Simulation summary

Formula, Symmetry, Theory, Result, experiment
La2Mg2Te5, P42/nmc, r2SCAN, calculated least direct gap 1.25 eV, -
K2Te4O9, "P21/c, no. 14", HSE06, calculated least direct gap 4.23 eV; calculated band gap with spin-orbit coupling 4.15 eV; calculated least direct gap with spin-orbit coupling 4.18 eV, -
orthorhombic LiCuVO4, -, r²SCAN+U, calculated least direct gap 1.91 eV, "optical gap 2.15 eV (single crystal, along b, ellipsometry on cooling)"
KNi(SO4)F, "Pna21, no. 33", HSE06, calculated least direct gap 5.74 eV, -
CsMnPuCl6, P312, HSE06, calculated least direct gap 3.65 eV, -
AcNpN3, R-3c, HSE06, calculated least direct gap 1.87 eV, -
NaCuRhF6, "P42nm, no. 102", HSE06, calculated least direct gap 3.21 eV, -
RbPaF6, "Cmme, no. 67", HSE06, calculated least direct gap 6.38 eV; calculated band gap with spin-orbit coupling 6.15 eV; calculated least direct gap with spin-orbit coupling 6.15 eV, -
FeV4S8, P63/mmc, HSE06, calculated least direct gap 0.91 eV, -
SnF4, "P21/c, no. 14", HSE06, calculated least direct gap 5.98 eV; calculated band gap with spin-orbit coupling 5.90 eV; calculated least direct gap with spin-orbit coupling 5.99 eV, -
Li2CaSiO4, I-42m, HSE06, calculated least direct gap 7.73 eV, -
Rb4LiSn8TeI2BrCl16, P1, HSEsol, calculated least direct gap 2.86 eV; density 3.64 g/cm³, -